Calculated properties

Compound, Space group, System, Method, Remark, Result, experiment
AgMg(110)/LaScO₃(100) interface, -, -, r2SCAN+rVV10 with HSE06 band edges, -, Schottky barrier Φn 1.49 eV, -
monoclinic Ca2 Pt1 Si1, "P2₁/m, no. 11", -, DFT (PBEsol), -, average nearest-neighbor distance around Ca (CN = 7) 3.131 angstrom, -
tetragonal Cr4 Ga1, "I4/m, no. 87", -, DFT (PBEsol), -, B0 244 GPa, -
tetragonal Li1 Nb1 O3, "P4mm, no. 99", -, DFT (r2SCAN), -, "mh* (ab plane) 2.7 m_e; c-axis hole mass mh,c 1.0 m_e", -
orthorhombic Au1 Cs1 Te3 Y1, "Cmcm, no. 63", -, r2SCAN+rVV10, -, interband ε2 at 3 eV 4.6; interband ε2 at 5 eV 5.9, -
monoclinic Bi1 In2 La8, "C2/m, no. 12", -, DFT (r2SCAN), -, calculated band gap including spin-orbit coupling 0.00 eV, -
monoclinic Ca2 Co1 O6 Te1, "P2₁/c, no. 14", T/K = 300, r2SCAN+U, -, lattice thermal conductivity κL in the a direction 4.9 W/m-K; phonon thermal conductivity along b 4.8 W/m-K; LTC along the c-axis 5.1 W/m-K, -
MgTiPt14, P4/mmm, -, DFT (r2SCAN), -, orbital-resolved DOS at EF for Ti 3d (eV⁻¹ per Ti atom) 0.51; orbital-resolved DOS at EF for Pt 5d (eV⁻¹ per Pt atom) 1.07, -
monoclinic O6 Pb2 Sb1 Sc1, "C2/c, no. 15", -, DFT (r2SCAN), -, formation energy relative to the convex hull 22 meV per atom; cohesive energy per atom 4.98 eV atom⁻¹; density 8.42 g cm⁻³; spin-orbit-corrected formation energy per atom -1.985 eV atom⁻¹, -
CaTe2O5, P21/c, "Te vacancy, site 4e at 0.26 0.68 0.22", r2SCAN with HSE06 band edges, -, donor level (0/+) above Ev 1.13 eV; donor ionization energy (0/+) 3.58 eV; acceptor ionization energy (-/0) 2.20 eV; acceptor level (-/0) below Ec 2.52 eV; transition level (4-/3-) above Ev 2.60 eV; transition level (4-/3-) below Ec 2.12 eV, -
cubic Ga6 Mn1 Sm2, "Fm3̄m, no. 225", -, DFT (r2SCAN), -, "optical dielectric constant (real part, 633 nm) 4.4; absorptive part ε2 of the complex permittivity for 633 nm light 27", -
tetragonal Br4 Cs2 I2 Sn1, "I4/mmm, no. 139", -, hybrid DFT (HSE06), -, calculated energy band gap 1.7 eV, "Br4 Cs2 I2 Sn1 (alloy, Fm-3m): band gap 1.63 eV (film, from diffuse reflectance spectra)"
orthorhombic Al4 As4 Ga1 Sb1, "Imm2, no. 44", -, DFT (PBEsol), without LO-TO splitting, highest phonon wavenumber at q = 0 (without LO–TO splitting) 373 cm-1, -
tetragonal La2 O2 Pd1, "I4/mmm, no. 139", -, DFT (r2SCAN), has imaginary modes, maximum imaginary frequency in the phonon spectrum (given as negative) -20 cm-1; maximum phonon wavenumber 540 cm-1; highest LO phonon frequency at Γ 540 cm-1, -
monoclinic Ba2 Bi2 O5, "P2₁/c, no. 14", -, DFT (r2SCAN), -, Ba-projected ⟨ωph⟩ 97 cm-1; Bi-projected ⟨ωph⟩ 112 cm-1; O-projected ⟨ωph⟩ 322 cm-1, -
rutile HfO₂, -, substitutional sulfur impurity at the oxygen site (S_O), r2SCAN with HSE06 band edges, further charges may be stable, "E_ZPL (electron capture, initial charge +2) 4.20 eV; reorganization energy for electron capture by the q = +2 defect 2.87 eV; average phonon energy ⟨ħω⟩ for electron trapping at a defect of charge +2 48 meV; lower limit of the Huang-Rhys parameter for electron capture at q = +2 59.7; configuration-coordinate crossing-point barrier for electron capture by the +2 charge state 0.15 eV; emission peak energy for radiative electron capture in charge state +2 1.33 eV", -
orthorhombic Cu5 Pd6 Sb1, "Cmmm, no. 65", -, DFT (r2SCAN), -, R at λ = 450 nm 56 %; R at λ = 550 nm 61 %; R at λ = 633 nm 61 %; R at λ = 650 nm 61 %, -
CoGe₂(110) with a VN(100) overlayer, -, -, r2SCAN+rVV10, -, shortest nearest-neighbour distance across the interface 1.79 angstrom; contact potential difference -0.856 eV, -
triclinic As2 Ge1 O7, "P1̄, no. 2", conduction-band electrons, r2SCAN+SOC, -, Seebeck coefficient at 600 K and a carrier concentration of 1e+18 cm⁻³ -481 μV/K; Seebeck coefficient at 600 K and a carrier concentration of 1e+19 cm⁻³ -286 μV/K; Seebeck coefficient at 600 K and a carrier concentration of 1e+20 cm⁻³ -115 μV/K, -
Y2PtGe2, P4/mbm, -, DFT (r2SCAN), -, ⟨q_Bader⟩(Y) 1.56 e; ⟨q_Bader⟩(Pt) -1.43 e; ⟨q_Bader⟩(Ge) -0.85 e, -
tetragonal As4 Pt3 Sr2 Zn1, "P4̄m2, no. 115", -, DFT (r2SCAN), -, dNN(Pt–As) 2.51 angstrom; dNN(Zn–As) 2.62 angstrom; dNN(Sr–As) 3.34 angstrom, -
cubic Al1 Sb1, "F4̄3m, no. 216", native aluminum interstitial (Alᵢ), DD-RSH-CAM, further charges may be stable, donor level (0/+) above Ev 1.77 eV; donor ionization energy (0/+) 0.04 eV, -
tetragonal Mo1 V7, "P4/mmm, no. 123", same cell size and shape as Nb₇Mo, hybrid DFT (HSE06), -, calculated energy band gap 0.0 eV, -
Rb2GeCl2Br4, C2/m, -, PET-MAD-S 1.6+D3(BJ) (machine-learned potential), doubtful, Hill shear modulus 9.49 GPa; polycrystalline Young's modulus (Hill) 24.08 GPa; polycrystalline Poisson's ratio ν (Hill average) 0.269; longitudinal sound velocity vl (polycrystalline) 2.756 km/s; aggregate shear-wave velocity VS 1.550 km/s; Debye characteristic temperature from elastic data 165.9 K, -